Computed values

| crystal | symmetry | system | method | calculated band gap [eV] | lab value |
|---|---|---|---|---|---|
| bismuth selenoiodide (BiSeI) | #11 | +1% biaxial strain in the (100) plane | HSE06+D3(BJ) | 1.85 | unstrained BiSeI (Pnma): band gap 1.29 eV (powder, diffuse reflectance) |